Computed values

BaAs (P63/mmc)
functional: HSE06 hybrid DFT
remark: doubtful: it includes the strain energy of another functional's geometry
formation enthalpy: -1.12 eV atom⁻¹

Mn₅S₈ (No. 12)
functional: r2SCAN meta-GGA
elastic tensor component C44: 42.7 GPa
elastic tensor component C55: 16.6 GPa
elastic tensor component C66: 23.8 GPa
elastic tensor component C15: -4.8 GPa
elastic tensor component C25: 1.4 GPa
elastic tensor component C35: -10.3 GPa

WO₂F₂ (No. 26), valence-band holes
functional: r2SCAN with spin–orbit coupling
(S²σ/τ)_max at T = 300 K: 9.7 ×10¹⁰ W/(m K² s)
(S²σ/τ)_max at T = 600 K: 19 ×10¹⁰ W/(m K² s)
(S²σ/τ)_max at T = 900 K: 27 ×10¹⁰ W/(m K² s)

BaMgZnP2 (Pnma)
functional: r2SCAN meta-GGA
total magnetic moment per atom: 0.00 μB per atom

SrVO2(SeO3)F (Pbca)
functional: r2SCAN shifted to the HSE06 gap
absorption threshold for vertical transitions at α = 1 μm⁻¹: 4.52 eV
theoretical energy difference ΔE (absorption onset minus band gap): 0.03 eV
absorption threshold for vertical transitions at α = 10 μm⁻¹: 4.66 eV
589 nm absorption coefficient due to k-conserving transitions: 0.00 per μm
photovoltaic efficiency limit of a 0.5 μm film from direct optical transitions: 0.0 %

P₂O (No. 62)
functional: HISS
theoretical bandgap: 0.00 eV

pyrite-type NiAs2 (Pa-3), holes
functional: r2SCAN with spin–orbit coupling
remark: The undoped crystal's own electrons and holes change the coefficient by 10 μV/K or more up to 10²¹ per cm³ at 300 K, up to 10²¹ at 600 K and up to 10²¹ at 900 K, and the second set's often at heavier doping and lower temperature too. Those values hang on the overlap, and on giving electrons and holes the same relaxation time. r2SCAN can close a real gap. HSE06 gives these bands no gap
absolute Seebeck coefficient S(T = 900 K) at doping level N = 1e+18 cm⁻³: 40 uV/K
absolute Seebeck coefficient S(T = 900 K) at doping level N = 1e+19 cm⁻³: 40 uV/K
absolute Seebeck coefficient S(T = 900 K) at doping level N = 1e+20 cm⁻³: 42 uV/K
absolute Seebeck coefficient S(T = 900 K) at doping level N = 1e+21 cm⁻³: 53 uV/K

NiP₄O₁₁ (No. 14)
functional: HSE06 hybrid DFT
theoretical bandgap: 6.16 eV

MgFeB₄ (No. 55)
functional: r2SCAN meta-GGA
PDOS(E_F) of iron 3d orbitals per eV per atom of Fe: 0.061
PDOS(E_F) of boron 2p orbitals per eV per atom of B: 0.006

Mg₂ZnO₃ (No. 65), neutral magnesium vacancy (site 3 of 3), 48-atom cell, from the pure elements
functional: r2SCAN+D3(BJ)
energy of formation: 8.09 eV

Mg2Sn5S5Se2 (R3m)
functional: r2SCAN meta-GGA
average volume per atom: 23.4 A^3/atom

Na₂W₂O₇ (No. 64)
functional: r2SCAN meta-GGA
electron occupation of the 5d subshell per tungsten atom: 3.1
W 5d-band center vs. VBM (occupied states): -3.48 eV
electron occupation of the 2p subshell per oxygen atom: 4.8
O 2p-band center vs. VBM (occupied states): -1.87 eV

Si₃H₁₂GaN (No. 160)
functional: DD-r2SCANH
theoretical bandgap: 7.54 eV

Th₂TaNbN₆ (No. 14)
functional: r2SCAN meta-GGA
theoretical minimum direct energy gap: 0.79 eV
theoretical band gap including spin-orbit coupling: 0.73 eV

Ba₂SnBiAs (No. 11)
functional: r2SCAN+rVV10
average Bader volume of Ba: 31.7 Å³
average Bader volume of Sn: 34.9 Å³
average Bader volume of Bi: 56.8 Å³
average Bader volume of As: 41.4 Å³

non-crystalline Si₄₆Sn₁₅Te₃₉
functional: r2SCAN meta-GGA
remark: a learned potential made the glass
total dielectric constant (electronic + ionic): 19.763

Rb2PrHoO4 (P2/m)
functional: HSE06 hybrid DFT
remark: 4f levels left out
theoretical bandgap: 4.70 eV

C6H6N2OS2 (P21)
functional: r2SCAN+rVV10
bulk modulus K: 13 GPa

TlCdCrF6 (Imma)
functional: r2SCAN+U
formation enthalpy: -2.62 eV atom⁻¹

NiMoAs₂ (No. 194)
functional: optPBE-vdW
theoretical bandgap: 0.00 eV

CrFeSi₂ (No. 225)
functional: RPA@PBEsol
remark: doubtful: it includes the strain energy of another functional's geometry
formation enthalpy: -0.08 eV atom⁻¹

Cu₂MgSe₂ (No. 166)
functional: r2SCAN with spin–orbit coupling
remark: The undoped crystal's own electrons and holes change the coefficient by 10 μV/K or more up to 10¹⁸ per cm³ at 600 K and up to 10¹⁹ at 900 K, and the second set's often at heavier doping and lower temperature too. Those values, of which some even have their sign reversed, hang on the gap, and on giving electrons and holes the same relaxation time. r2SCAN usually makes a gap too narrow. HSE06 gives these bands a gap of 1.27 eV
undoped thermopower S at 600 K with relaxation time inversely proportional to the DOS: -527 uV/K
undoped thermopower S at 900 K with relaxation time inversely proportional to the DOS: -327 uV/K

InGaPAs (No. 25)
functional: Hartree-Fock
theoretical smallest direct gap: 6.979 eV

HfSiO4 (I41/amd), Pd migration by the interstitial mechanism, zircon-type, charge +2
functional: r2SCAN meta-GGA
[0 0 1] migration barrier: 0.89 eV
E_m (3D, upper bound): 2.64 eV

Pr₂SnS₅ (No. 55)
functional: r2SCAN meta-GGA
mean vibrational frequency: 186 cm-1
Debye temp. (from avg. phonon frequency): 356 K
largest phonon DOS gap: 0 cm-1
zero-point vibrational energy: 34.6 meV atom⁻¹
specific heat at constant volume at 298 K: 0.329 J/(g K)

La₄Au₂O₉ (No. 60)
functional: r2SCAN meta-GGA
bulk modulus K: 114 GPa

Ca₂Au₆Ga (No. 164)
functional: r2SCAN meta-GGA
closest Au–Ga contact distance: 2.59 angstrom
closest Ca–Au contact distance: 3.13 angstrom

a-Fe₅₂B₃₂Co₁₆
functional: r2SCAN meta-GGA
remark: a learned potential made the glass
harmonic phonon specific heat at 100 K: 0.223 J/(g K)
harmonic phonon specific heat at 150 K: 0.334 J/(g K)
harmonic phonon specific heat at 200 K: 0.407 J/(g K)
harmonic phonon specific heat at 250 K: 0.455 J/(g K)
harmonic phonon specific heat at 300 K: 0.489 J/(g K)
harmonic phonon specific heat at 400 K: 0.529 J/(g K)

Zn₃₅VO₃₆ (No. 156)
functional: r2SCAN meta-GGA
modulus of rigidity (G): 41 GPa
tensile modulus: 112 GPa

TiV₂Ir (No. 131)
functional: r2SCAN meta-GGA
bulk modulus K: 222 GPa

ZnGeP₂ (No. 115)
functional: r2SCAN meta-GGA
average volume per atom: 19.9 A^3/atom
lab value: ZnGeP2 (I-42d): volume 20.05 Å³/atom (diffraction)

Ti2FePdCu2Al2 (P-4m2)
functional: r2SCAN meta-GGA
electron occupation of the 3d subshell per copper atom: 9.7
band center ε_3d − E_F of occupied Cu states: -3.61 eV
electron occupation of the 3p subshell per aluminum atom: 2.7
band center ε_3p − E_F of occupied Al states: -3.23 eV